* B3TaTi (0 0 1) in Cmcm, no. 63, 7.7 Å thick film: PBEsol+DMFT Sommerfeld constant 5.720 mJ/(mol K²)
* MnP-type vanadium monosulfide (VS): PBEsol+DMFT Sommerfeld constant 7.684 mJ/(mol K²)
* VB (vanadium monoboride) in Pnma, no. 62: PBEsol+DMFT Sommerfeld constant 1.546 mJ/(mol K²)
* Se6Te2VW3 in P-6m2, no. 187: PBEsol+DMFT Sommerfeld constant 27.60 mJ/(mol K²)
* Zr3Mn2Zn in P4/mmm: PBEsol+DMFT Sommerfeld constant 21.888 mJ/(mol K²)
* La3NiSn in P63/mmc: PBEsol+DMFT Sommerfeld constant 12.605 mJ/(mol K²)
* TiSe (titanium monoselenide) in P6_3/mmc, no. 194, -1% [0001] uniaxial strain: PBEsol+DMFT Sommerfeld constant 4.282 mJ/(mol K²)
* LaNiO3 in Imma, no. 74: PBEsol+DMFT Sommerfeld constant 9.285 mJ/(mol K²); vs experimental value: LaNiO3 (R-3c): Sommerfeld coefficient 11.7 mJ/(mol K²) (on a single crystal)
* MnRuSi2 in P2_1, no. 4, lattice fixed to that of MnFeSi2: PBEsol+DMFT Sommerfeld constant 11.708 mJ/(mol K²)
* Pd2NiSb6 in P-31m: PBEsol+DMFT Sommerfeld constant 8.586 mJ/(mol K²)
* InRuSc2 in P4/mmm, no. 123: PBEsol+DMFT Sommerfeld constant 3.204 mJ/(mol K²)
* IrRu3Zr2 in R-3m, no. 166, under biaxial strain of +0.75% in the (0001) plane: PBEsol+DMFT Sommerfeld constant 23.670 mJ/(mol K²)
* As4La2NiPd3 in C222, no. 21: PBEsol+DMFT Sommerfeld constant 8.98 mJ/(mol K²)
* Ca2CuO3 (dicalcium cuprate) in Immm, no. 71, external pressure of 15 GPa: PBEsol+DMFT Sommerfeld constant 4.464 mJ/(mol K²)
* Lu2RhNi in P4/mmm: PBEsol+DMFT Sommerfeld constant 5.308 mJ/(mol K²)
* infinite-layer nickelate GdNiO2, external pressure of 4 GPa: PBEsol+DMFT Sommerfeld constant 20.824 mJ/(mol K²)
* BaIrO6Rh in P312, no. 149, external pressure of 4 GPa: PBEsol+DMFT Sommerfeld constant 8.586 mJ/(mol K²)
* NiAs-type niobium monosulfide (NbS): PBEsol+DMFT Sommerfeld constant 3.630 mJ/(mol K²)
* HfNi6Sb in P4/mmm: PBEsol+DMFT Sommerfeld constant 9.624 mJ/(mol K²)
* ordered Hf0.5Zr0.5Mn2 in F-43m, no. 216: PBEsol+DMFT Sommerfeld constant 26.721 mJ/(mol K²)
* AgCoSn2 in P-3m1, no. 164: PBEsol+DMFT Sommerfeld constant 8.044 mJ/(mol K²)
* Ni2Si2V in I4/mmm, no. 139: PBEsol+DMFT Sommerfeld constant 13.300 mJ/(mol K²)
* Pd (palladium) in Fm-3m, no. 225: PBEsol+DMFT Sommerfeld constant 6.753 mJ/(mol K²); vs experimental value: Sommerfeld coefficient 9.48 mJ/(mol K²)
* Ir8Pd in I4/mmm, (110) surface, 11.5 Å film: PBEsol+DMFT Sommerfeld constant 25.623 mJ/(mol K²)